Values from experiment

formula, source, unit cell volume [Å³]
"Mn5Ge3 (P63/mcm, Z = 2, 295 K, powder XRD)", lab-measured, 225.8
"EuInNi5 (R-3m, hexagonal axes, Z = 6, 293 K, diffraction)", lab-measured, 617.5
"K2PbNi(NO2)6 (Fm-3, Z = 4)", lab-measured, 1174
"La2GaRh2 (Cmce, Z = 4, single crystal, 295 K, single-crystal X-ray diffraction)", lab-measured, 437.4
"KAg2AsO4 (I-42m, Z = 2, 293 K, diffraction)", lab-measured, 246.8
"K2S2O5 (P21/m, 18 atoms per cell, diffraction)", lab-measured, 315
"SmVO4 (wakefieldite (tetragonal), I41/amd, Z = 4, powder XRD Rietveld)", lab-measured, 335.1
"FeSe2 (Pnnm, Z = 2, diffraction)", lab-measured, 99.64
"CaCu3(GeO3)4 (Im-3, Z = 2)", lab-measured, 373.6
"AlN (hexagonal, P63mc, 4 atoms per cell)", lab-measured, 41.71
"TaAl3 (I4/mmm, Z = 2)", lab-measured, 126
"NaNO3 (R-3c, hexagonal axes, 30 atoms per cell, diffraction)", lab-measured, 368.4
"KZrS2 (Ia (α-NaFeO2 type), R-3m, hexagonal axes, 12 atoms per cell, X-ray powder diffraction)", lab-measured, 265.8
"BaEr2ZnO5 (orthorhombic green phase (BaY2CuO5 type), Pnma, Z = 4, (Pbnm setting, x-ray powder Rietveld refinement)", lab-measured, 493.3
"KH3F4 (R-3c, hexagonal axes, 48 atoms per cell, diffraction)", lab-measured, 569.3
"CeS (cubic, Fm-3m, 8 atoms per cell)", lab-measured, 194.1
"Zn4B6SeO12 (I-43m, Z = 2, 140 K, diffraction)", lab-measured, 453.2
"SmCrO4 (I41/amd, Z = 4, diffraction)", lab-measured, 334.2
"HoBPd3 (Pm-3m, 5 atoms per cell, diffraction)", lab-measured, 70.24
"WC (hexagonal, P-6m2, 2 atoms per cell)", lab-measured, 20.76
"Ba2Ge4Pd5 (Cmce, 44 atoms per cell, 173 K, diffraction)", lab-measured, 910.4
"C11H8N2OPbS (P-1, 48 atoms per cell, 173 K, diffraction)", lab-measured, 555.5
"SrPbF6 (P42/mmc, 16 atoms per cell, diffraction)", lab-measured, 243.2
"Ag2MgFeF7 (Imma, 44 atoms per cell, powder)", lab-measured, 581.5